Calculations on tetragonal TiVSi (P4/nmm) (uniaxially strained by -1% along [100]) with AM05 yield a volume of 14 Å³/atom. With r²SCAN+rVV10 with HSE06 band edges, we obtain for a substitutional Pm impurity at the Pb site in beta-PbO (Pbcm) (remark: 4f levels left out) a transition level above valence band (+1/0) of 2.95 eV and a transition level below conduction band (+1/0) of 0.01 eV. With r²SCAN with HSE06 band edges, we obtain for a substitutional C impurity at the Sb site in cubic La$_{3}$Cu$_{3}$Sb$_{4}$ (I$\bar{4}$3d) a unpaired electrons (charge 0) of 1 and a unpaired electrons (charge -1) of 0.00. Calculations on rhombohedral HgIn$_{2}$NpBr$_{6}$ (R3) with r²SCAN+U yield a volume of 42 Å³/atom. With r2SCAN meta-GGA, we obtain for orthorhombic Hf$_{3}$Co$_{4}$Ge$_{2}$Si$_{2}$ (Immm) a states at the Fermi level of 0.40 per eV per atom. With r2SCAN meta-GGA, we obtain for monoclinic La$_{8}$In (C2/m) a states at the Fermi level per eV per atom of its element (La 5d) of 1.16, a states at the Fermi level per eV per atom of its element (La 4f) of 0.13, a states at the Fermi level per eV per atom of its element (In 5s) of 0.022 and a states at the Fermi level per eV per atom of its element (In 5p) of 0.34. With HSE06 hybrid DFT, we obtain for cubic In$_{4}$SbBi$_{3}$ (P$\bar{4}$3m) an energy of formation of -0.1 eV/atom. With r2SCAN meta-GGA, we obtain for Ag2SbPS4 (Cm) a hydrostatic bulk modulus of 20.1 GPa. Calculations on rhombohedral K$_{3}$GdCl$_{6}$ (R$\bar{3}$) with r²SCAN+rVV10 yield a net moment of 0.7 μB/atom. Calculations on trigonal ordered Cd$_{0.5}$Hg$_{0.5}$S (P3m1) (3:3 superlattice) with DFT (PBEsol) yield a volume of 25 Å³/atom. Calculations on orthorhombic Rh$_{6}$GaAl$_{5}$ (Cmmm) with r2SCAN meta-GGA yield an absorption of a small sphere in water (400 to 700 nm) of 17 μm²/μm³ and an absorption of a small sphere in water (700 to 1350 nm) of 7.6 μm²/μm³. Calculations on orthorhombic AgSCN with r2SCAN meta-GGA yield an electronic permittivity of 3.68, an ionic permittivity of 3.72, a refractive index of 1.92, a birefringence of 0.254, a reflectance below the gap of 0.099 and an electronic polarisability of 9.12 Å³ per formula unit. Calculations on monoclinic Fe$_{2}$O$_{2}$(TeO$_{3}$) (P2$_{1}$/c) with r²SCAN+U yield a mean on site force constant (Fe) of 238 N/m, a mean on site force constant (Te) of 435 N/m and a mean on site force constant (O) of 202 N/m. With r2SCAN meta-GGA, we obtain for trigonal Zn$_{6}$S$_{3}$Se$_{2}$Te (P3m1) (ε$_{biax}$ = +0.75% in the (0001) plane) an energy relative to the unstrained cell of 1.044 meV/atom and a mean in-plane stress, positive in tension of 0.997 GPa. Calculations on hexagonal Pd$_{2}$ZrAl (P6$_{3}$/mmc) with r2SCAN meta-GGA yield an elastic constant (C11) of 234 GPa, an elastic constant (C12) of 134 GPa, an elastic constant (C13) of 110 GPa, an elastic constant (C33) of 253 GPa and an elastic constant (C44) of 43.6 GPa. With r²SCAN+U, we obtain for rhombohedral BiFeO$_{3}$ (R$\bar{3}$) an electron mass (in the ab plane) of 3.8 m_e and an electron mass (along c) of 4.9 m_e. With PET-OMAD-S (machine-learned potential), we obtain for triclinic Cd$_{2}$PbS$_{2}$Se (P1) a volume of 23 Å³/atom. With r2SCAN meta-GGA, we obtain for orthorhombic Ba$_{2}$TaMoN$_{5}$ (Cmc2$_{1}$) a non-polar reference's energy above the crystal of 462 meV/atom. With r2SCAN meta-GGA, we obtain for trigonal InGeIrO$_{6}$ (P$\bar{3}$1c) a rms displacement along one axis at 298 K (In) of 0.062 Å, a rms displacement along one axis at 298 K (Ge) of 0.061 Å, a rms displacement along one axis at 298 K (Ir) of 0.052 Å and a rms displacement along one axis at 298 K (O) of 0.072 Å. Calculations on monoclinic ordered Zr$_{0.5}$Ti$_{0.5}$NbN (Pm) (in the ZrTiMo$_{2}$N$_{2}$ lattice) with HISS yield a density of states within about 0.2 eV of the Fermi level of 0.218 states/eV per atom. Calculations on monoclinic Cd$_{3}$SSe$_{2}$ (Cc) with r2SCAN meta-GGA yield a volume of 28 Å³/atom. Calculations on monoclinic Rb$_{3}$CeDy$_{2}$S$_{6}$ (C2/m) with r²SCAN+rVV10 yield an energy of formation of -2.2 eV/atom. With r²SCAN with HSE06 band edges, we obtain for a substitutional N impurity at the O site in orthorhombic Sr$_{2}$GeO$_{4}$ (Pna2$_{1}$) (Wyckoff position 4a (0.25, 0.51, 0.36)) a transition level below conduction band (+3/+2) of 4.71 eV, a transition level above valence band (0/-1) of 2.60 eV and a transition level below conduction band (0/-1) of 2.87 eV. With r2SCAN meta-GGA, we obtain for benjaminite (Ag$_{3}$Bi$_{7}$S$_{12}$) a gap slope with pressure of -29.0 meV/GPa, a theoretical gap slope with log volume of 1.16 eV, a theoretical least direct gap slope with log volume of 1.16 eV and a hydrostatic bulk modulus of 40.1 GPa. Calculations on tetragonal Bi$_{2}$O$_{2}$Te (I4/mmm) with r2SCAN meta-GGA (remark: may be too low, without LO-TO splitting) yield a highest phonon frequency of 477 cm-1. Calculations on triclinic C$_{20}$H$_{14}$ClNO$_{2}$ (P$\bar{1}$) with HSE06 hybrid DFT yield a theoretical least direct gap of 2.99 eV and a theoretical band gap with spin-orbit coupling of 2.99 eV. Calculations on rhombohedral ordered Si$_{0.3}$Ge$_{0.7}$ (R3m) (ε$_{biax}$ = +1% in the (0001) plane) with Tersoff (force field) yield a lowest optical phonon at the zone centre (negative if imaginary) of 63.48 cm⁻¹. When SrO (Fm-3m) is measured, the bulk modulus is 91 GPa (powder, high-pressure X-ray diffraction). With optB88-vdW, we obtain for B1 SrO (remark: doubtful) a bulk modulus of 94 GPa. With DFT-LDA, we obtain for rhombohedral ZrTe$_{2}$ (R$\bar{3}$m) (ε$_{biax}$ = -1% in the (0001) plane) a lowest optical phonon at the zone centre (negative if imaginary) of 100.3 cm⁻¹. Calculations on AgAuBr4 (C2/m) with PBEsol+D3(BJ) (remark: doubtful: it includes the strain energy of another functional's geometry) yield an energy of formation of -0.4 eV/atom. With r2SCAN meta-GGA, we obtain for Zr4Mn7Ge6 (Im-3m) an absorption of a small sphere in water (400 to 700 nm) of 14 μm²/μm³ and an absorption of a small sphere in water (700 to 1350 nm) of 5.2 μm²/μm³. With PBEsol+DMFT, we obtain for tetragonal CoNi$_{2}$In (P4/mmm) a largest lasting moment of a d shell in the paramagnet of 1.626 μB and a largest instantaneous moment of a d shell of 1.853 μB.